{"compound": "As2Se3", "space_group": "Pnma", "system": "Br on Se's site, site 4c at 0.37 0.25 0.56", "method": "HSE06", "remark": "further charges may be stable; The perfect crystal gains by a distortion that a defect or a carrier set off in another calculation, so it is probably unstable at 0 K, and these numbers are for the undistorted form", "E(+/−) - E_VBM [eV]": 1.18, "E_CBM - E(+/−) [eV]": 0.09}
{"compound": "tetragonal PdCs2I2Br4", "space_group": "I4/mmm", "method": "r2SCAN+rVV10", "V_zz at the Cs nucleus [×10²¹ V/m²]": 3.42, "electric field gradient asymmetry η at the cesium nucleus": 0.00, "absolute value of eQV_zz/h at the cesium nucleus [MHz]": 0.283, "highest pure quadrupole resonance frequency of cesium [MHz]": 0.061, "V_zz at the I nucleus [×10²¹ V/m²]": 120, "electric field gradient asymmetry η at the iodine nucleus": 0.00}
{"compound": "orthorhombic AlTaB", "space_group": "Cmcm", "method": "r2SCAN", "abs. cross section per particle volume (small sphere in water, 400–700 nm) [μm²/μm³]": 7.9, "abs. cross section per particle volume (small sphere in water, 700–1350 nm) [μm²/μm³]": 8.0}
{"compound": "monoclinic TiHfSe4", "space_group": "P2/m", "system": "hole-type charge carriers", "method": "r2SCAN + SOC", "remark": "The undoped crystal's own electrons and holes change the coefficient by 10 μV/K or more up to 10¹⁹ per cm³ at 300 K, up to 10²⁰ at 600 K and up to 10²⁰ at 900 K, and the second set's often at heavier doping and lower temperature too. Those values hang on the overlap, and on giving electrons and holes the same relaxation time. r2SCAN can close a real gap. HSE06 gives these bands a gap of 0.27 eV", "thermoelectric power at 600 K and a carrier density of 1e+18 cm⁻³ [μV K⁻¹]": 14, "thermoelectric power at 600 K and a carrier density of 1e+19 cm⁻³ [μV K⁻¹]": 21, "thermoelectric power at 600 K and a carrier density of 1e+20 cm⁻³ [μV K⁻¹]": 72, "thermoelectric power at 600 K and a carrier density of 1e+21 cm⁻³ [μV K⁻¹]": 55}
{"compound": "K3Gd(BH4)6", "space_group": "P21/c", "method": "r2SCAN", "vibrational Helmholtz free energy at 50 K [meV/atom]": 191, "vibrational Helmholtz free energy at 100 K [meV/atom]": 189, "vibrational Helmholtz free energy at 200 K [meV/atom]": 182, "vibrational Helmholtz free energy at 298 K [meV/atom]": 169, "vibrational Helmholtz free energy at 600 K [meV/atom]": 111, "vibrational Helmholtz free energy at 1000 K [meV/atom]": -4}
{"compound": "triclinic ZnCuCl4", "space_group": "P-1", "method": "r2SCAN+rVV10", "E_hull [meV/atom]": 22, "cohesive energy (E_coh) [eV/atom]": 2.94, "ρ [g/cm3]": 3.57}
{"compound": "triclinic GaSe2", "space_group": "P-1", "method": "r2SCAN+rVV10", "remark": "has imaginary modes", "phonon ω_min (imaginary modes negative) [cm^-1]": -13, "high-frequency edge of the phonon DOS [cm^-1]": 312}
{"compound": "tetragonal InIr4Y5", "space_group": "P4/mmm", "method": "r2SCAN", "worst-axis resistivity scaling figure of merit ρ_0 × λ [×10⁻¹⁶ Ω m²]": 21.1}
{"compound": "orthorhombic GaBa4LiSb4", "space_group": "Pban", "method": "r2SCAN+rVV10", "formation energy per atom [eV/atom]": -1.1}
{"compound": "monoclinic FeSi2", "space_group": "C2/m", "lab value": "FeSi2 (Cmce): mean speed of sound 5.663 km/s (average sound velocity), Debye temperature 630 K (0 K, calorimetric, heat capacity)", "method": "r2SCAN", "Pugh's ratio B/G": 1.60, "longitudinal elastic wave velocity (v_l) [km s⁻¹]": 7.93, "transverse sound velocity [km s⁻¹]": 4.63, "mean sound speed [km s⁻¹]": 5.14, "Debye temp. [K]": 667, "κ_L,min [W/m-K]": 1.8}
{"compound": "tetragonal Ag6GeO8S", "space_group": "I41/amd", "system": "hole-type charge carriers", "method": "r2SCAN + SOC", "remark": "The undoped crystal's own electrons and holes change the coefficient by 10 μV/K or more up to 10²⁰ per cm³ at 300 K, up to 10²⁰ at 600 K and up to 10²¹ at 900 K, and the second set's often at heavier doping and lower temperature too. Those values, of which some even have their sign reversed, hang on the gap, and on giving electrons and holes the same relaxation time. r2SCAN can close a real gap. HSE06 gives these bands a gap of 0.78 eV", "(S²σ/τ)_max at T = 300 K [×10¹⁰ W/(m K² s)]": 4.2, "(S²σ/τ)_max at T = 600 K [×10¹⁰ W/(m K² s)]": 6.3, "(S²σ/τ)_max at T = 900 K [×10¹⁰ W/(m K² s)]": 4.8}
{"compound": "Mg4InSn4", "space_group": "I4/m", "method": "r2SCAN", "color coordinate L*": 92, "a* value": 2, "colour coordinate b*": 0.00, "C* value in CIELAB color space": 2}